Computed values

YbAuBi (P63mc)
functional: r2SCAN
Drude plasma frequency in the a direction: 1.9 eV
plasma frequency ω_p along c: 1.5 eV

YCaS2 (R-3m, rhombohedral)
functional: r2SCAN
plasma frequency: 4.7 eV
⟨v_F²⟩^(1/2): 0.75 ×10⁶ m/s
DOS at E_F summed over both spin channels: 0.33 per eV per atom
EPC constant λ: 0.34
electron–phonon transport coupling constant λ_tr: 0.43
phonon energy at which the cumulative transport electron-phonon coupling reaches half its total: 16 meV

SnLa (Cmcm, orthorhombic)
functional: PBEsol + SOC
plasma frequency: 2.9 eV
⟨v_F²⟩^(1/2): 0.35 ×10⁶ m/s
DOS at E_F summed over both spin channels: 0.78 per eV per atom
EPC constant λ: 0.30
electron–phonon transport coupling constant λ_tr: 0.36
phonon energy at which the cumulative transport electron-phonon coupling reaches half its total: 11 meV

IrTe2 (C2/m, monoclinic)
functional: r2SCAN
plasma frequency: 2.1 eV
⟨v_F²⟩^(1/2): 0.49 ×10⁶ m/s
ħω_ln: 13 meV
root-mean-square phonon energy ħω_2 weighted by electron–phonon coupling: 16 meV
EPC constant λ × second moment of the phonon energy ⟨ω²⟩: 28 meV²
phonon energy at 50% of the integrated e-ph coupling strength λ: 14 meV
measured: IrTe2 (P-3m1): plasma energy = 4.84 eV (single crystal, in the basal plane, 300 K, reflectance)

Hf2ZrN2 (R-3m)
functional: PBEsol + SOC
Drude plasma frequency in the a direction: 2.6 eV
plasma frequency ω_p along c: 3.5 eV

In3Se4 (R-3m, rhombohedral)
functional: r2SCAN
plasma frequency: 3.3 eV
⟨v_F²⟩^(1/2): 0.89 ×10⁶ m/s
ħω_ln: 6.5 meV
root-mean-square phonon energy ħω_2 weighted by electron–phonon coupling: 9.1 meV
EPC constant λ × second moment of the phonon energy ⟨ω²⟩: 60 meV²
phonon energy at 50% of the integrated e-ph coupling strength λ: 6.4 meV

Ni20Fe3B6 (Fm-3m, cubic)
functional: PBEsol
majority-spin plasma energy: 2.5 eV
Fermi-level DOS of majority-spin electrons: 0.22 per eV per atom
electron-phonon coupling strength in the majority-spin channel: 0.16
electron–phonon transport coupling constant λ_tr for majority-spin carriers: 0.16
ω_p for minority-spin electrons: 1.6 eV
minority-spin electronic density of states N_↓(E_F): 0.37 per eV per atom

HfGe (Fm-3m, cubic)
functional: r2SCAN
plasma frequency: 3.3 eV
⟨v_F²⟩^(1/2): 0.62 ×10⁶ m/s
ħω_ln: 14 meV
root-mean-square phonon energy ħω_2 weighted by electron–phonon coupling: 19 meV
EPC constant λ × second moment of the phonon energy ⟨ω²⟩: 79 meV²
phonon energy at 50% of the integrated e-ph coupling strength λ: 13 meV

Ir3V (Pm-3m, cubic)
functional: PBEsol + SOC
plasma frequency: 5.2 eV
⟨v_F²⟩^(1/2): 0.53 ×10⁶ m/s
DOS at E_F summed over both spin channels: 0.50 per eV per atom
EPC constant λ: 0.28
electron–phonon transport coupling constant λ_tr: 0.31
phonon energy at which the cumulative transport electron-phonon coupling reaches half its total: 20 meV

B19 IrW (Pmma, orthorhombic)
functional: r2SCAN
plasma frequency: 6.7 eV
⟨v_F²⟩^(1/2): 0.65 ×10⁶ m/s
DOS at E_F summed over both spin channels: 0.60 per eV per atom
EPC constant λ: 0.50
electron–phonon transport coupling constant λ_tr: 0.49
phonon energy at which the cumulative transport electron-phonon coupling reaches half its total: 18 meV

Al16Pd7Ti6 (Fm-3m, cubic)
functional: r2SCAN
plasma frequency: 2.7 eV
⟨v_F²⟩^(1/2): 0.38 ×10⁶ m/s
DOS at E_F summed over both spin channels: 0.29 per eV per atom
electron–phonon transport coupling constant λ_tr: 0.59
phonon energy at which the cumulative transport electron-phonon coupling reaches half its total: 11 meV
median phonon energy weighted by contribution to the resistivity at 77 K: 7.5 meV

SnCuSm (P6_3mc, hexagonal)
functional: r2SCAN
Drude plasma frequency in the a direction: 2.1 eV
plasma frequency ω_p along c: 1.2 eV